Computed values

PBEsol+DMFT run on Co₅Mo (Cmmm, orthorhombic) finished: Sommerfeld coefficient γ = 49.470 mJ/(mol K²)
PBEsol+DMFT run on Co₂CuIn₄Ti₄ (P2/m, monoclinic) finished: Sommerfeld coefficient γ = 22.10 mJ/(mol K²)
PBEsol+DMFT run on N₃OTi₄ (Cmmm, orthorhombic) finished: Sommerfeld coefficient γ = 9.104 mJ/(mol K²)
PBEsol+DMFT run on CoFeSi, slab model of the (010) surface, thickness ≈ 7 Å, Zr substituted for the outermost Co finished: Sommerfeld coefficient γ = 23.973 mJ/(mol K²)
PBEsol+DMFT run on CCo₂MgRu (P4/mmm, tetragonal), +1.5% biaxial strain parallel to (001) finished: Sommerfeld coefficient γ = 34.115 mJ/(mol K²)
PBEsol+DMFT run on Co₈Ir (I4/mmm, tetragonal), under an applied pressure of 8 GPa finished: Sommerfeld coefficient γ = 75.105 mJ/(mol K²)
PBEsol+DMFT run on SrCuF6 (C2/m), on the lattice of CaCuF6 finished: Sommerfeld coefficient γ = 23.336 mJ/(mol K²)
PBEsol+DMFT run on AlNi₂Y (P4/mmm, tetragonal) finished: Sommerfeld coefficient γ = 6.316 mJ/(mol K²)
PBEsol+DMFT run on ordered Ta₀.₅Nb₀.₅S₂ (I4₁md, tetragonal) finished: Sommerfeld coefficient γ = 4.446 mJ/(mol K²)
PBEsol+DMFT run on Rh₂Ta (Immm, orthorhombic), cell parameters taken from TaPt₂ finished: Sommerfeld coefficient γ = 9.549 mJ/(mol K²)
PBEsol+DMFT run on Co₂S (Cmcm, orthorhombic), +3% shear, axes [001] and [100] finished: Sommerfeld coefficient γ = 9.000 mJ/(mol K²)
PBEsol+DMFT run on Pt₇Rh₂ (Fmmm, orthorhombic) finished: Sommerfeld coefficient γ = 51.138 mJ/(mol K²)
PBEsol+DMFT run on BiNiSe, slab model of the (001) surface, slab thickness of about 9 Å finished: Sommerfeld coefficient γ = 4.998 mJ/(mol K²)
PBEsol+DMFT run on Fe₅NbV₄ (P4/mmm, tetragonal), (110) surface, slab thickness = 4.0 Å finished: Sommerfeld coefficient γ = 30.35 mJ/(mol K²)
PBEsol+DMFT run on NbV3CN3 (P3m1) finished: Sommerfeld coefficient γ = 29.536 mJ/(mol K²)
PBEsol+DMFT run on NiSe2 (Pbca) finished: Sommerfeld coefficient γ = 7.125 mJ/(mol K²); vs measured: NiSe2 (Pa-3): Sommerfeld coefficient 8.49 mJ/(mol K²) (by heat capacity)